{"formula": "monoclinic ordered Ga0.2Al0.8SbO4", "sg": "C2/m, monoclinic", "xc": "r2SCAN meta-GGA", "volume per atom [Å3/atom]": 10}
{"formula": "triclinic CsZrBrCl6", "sg": "P-1, triclinic", "xc": "r2SCAN meta-GGA", "volume per atom [Å3/atom]": 34}
{"formula": "monoclinic zinc metaborate", "sg": "Pc, monoclinic", "xc": "r2SCAN meta-GGA", "mass density [g/cm³]": 4.28, "energy of cohesion [eV per atom]": 5.91, "lab value": "ZnB2O4 (phase not stated): density 4.2 g/cm³ (single crystal)"}
{"formula": "tetragonal AlBAs2", "sg": "P-4m2, tetragonal", "case": "at 4 gigapascals", "xc": "DFT (PBEsol)", "remark": "without LO-TO splitting", "ω_max(Γ) [cm^-1]": 628}
{"formula": "monoclinic LaAcI2Br4", "sg": "Pm, monoclinic", "xc": "r²SCAN+rVV10", "minimum optical vibrational frequency [cm^-1]": 56, "maximum phonon frequency ω_max [cm^-1]": 167}
{"formula": "BaSrO2", "sg": "R-3m", "xc": "HSEsol", "net magnetic moment μ [μB per atom]": 0.0}
{"formula": "tetragonal Cs2SrCl4", "sg": "I-42d, tetragonal", "xc": "r²SCAN+rVV10", "remark": "without LO-TO splitting", "ω_max(Γ) [cm^-1]": 193}
{"formula": "tetragonal PrCo4B3", "sg": "P4/nbm, tetragonal", "xc": "DFT (PBE)", "modulus of rigidity (G) [GPa]": 76, "elastic modulus [GPa]": 197}
{"formula": "orthorhombic Mn3Ge2Sb", "sg": "Cmcm, orthorhombic", "xc": "r2SCAN meta-GGA", "volume per atom [Å3/atom]": 18}
{"formula": "tetragonal Zr4NiAg", "sg": "I422, tetragonal", "xc": "r2SCAN meta-GGA", "modulus of rigidity (G) [GPa]": 15, "elastic modulus [GPa]": 43}
{"formula": "cubic Rb2KBiBr6", "sg": "Fm-3m, cubic", "xc": "the Bethe-Salpeter equation (on r²SCAN's bands)", "lowest singlet exciton binding energy from the Bethe–Salpeter equation [eV]": 0.990, "splitting between the lowest singlet and the lowest bright exciton [meV]": 0.000, "singlet–triplet exchange splitting of the lowest exciton [meV]": 737.4}
{"formula": "lautite (CuAsS)", "sg": "Pnma, orthorhombic", "xc": "r²SCAN+rVV10", "heat of formation [eV per atom]": -0.2, "lab value": "formation enthalpy -64.3 kJ/mol (at 298 K, by electromotive force measurements)"}
{"formula": "orthorhombic Li4SrN2", "sg": "Pmmm, orthorhombic", "xc": "r2SCAN meta-GGA", "net magnetic moment μ [μB per atom]": 0.0}
{"formula": "cubic Ba2BiCrO6", "sg": "Fm-3m, cubic", "xc": "r²SCAN+rVV10", "mass density [g/cm³]": 7.64, "energy above the convex hull of competing phases [meV per atom]": 132, "energy of cohesion [eV per atom]": 5.12, "N(EF) [per eV per atom]": 0.02}
{"formula": "tetragonal Ba2ScRuO6", "sg": "P4/mmm, tetragonal", "xc": "r2SCAN meta-GGA", "mass density [g/cm³]": 6.31, "energy above the convex hull of competing phases [meV per atom]": 108, "energy of cohesion [eV per atom]": 5.81, "N(EF) [per eV per atom]": 0.08}
{"formula": "V5Ge2Si", "sg": "I4/mcm", "case": "no spin", "xc": "r2SCAN meta-GGA", "heat of formation [eV per atom]": -0.5}
{"formula": "cubic CsZnCl3", "sg": "Pm-3m, cubic", "xc": "DFT (PBEsol)", "CBM effective mass [m_e]": 0.21}
{"formula": "cubic ordered ZnTe0.25Se0.75", "sg": "P-43m, cubic", "xc": "PET-OMAD-S (machine-learned potential)", "transverse wave speed cT in a polycrystalline solid [km/s]": 2.212, "θD^el [K]": 256.0}
{"formula": "Hf5NbC3N3", "sg": "P3m1", "xc": "r2SCAN meta-GGA", "calculated band gap [eV]": 0.0}
{"formula": "hexagonal Ti2TaZnC2", "sg": "P6_3/mmc, hexagonal", "xc": "r2SCAN meta-GGA", "volume per atom [Å3/atom]": 13}
{"formula": "cubic copper tantalum telluride", "sg": "P-43m, cubic", "xc": "PET-OMAD-S (machine-learned potential)", "bulk modulus B0 [GPa]": 33}
{"formula": "monoclinic CdCr2O5", "sg": "C2/c, monoclinic", "xc": "DFT (PBE)", "heat of formation [eV per atom]": -1.7}
{"formula": "monoclinic TiSnSe4", "sg": "P2/m, monoclinic", "case": "nanosheet, 4-layer stack", "xc": "rVV10", "cleavage energy [J/m2]": 0.5}
{"formula": "rhombohedral rubidium germanium trichloride", "sg": "R3c, rhombohedral", "xc": "r²SCAN+rVV10", "mass density [g/cm³]": 2.97, "energy above the convex hull of competing phases [meV per atom]": 25, "energy of cohesion [eV per atom]": 3.31}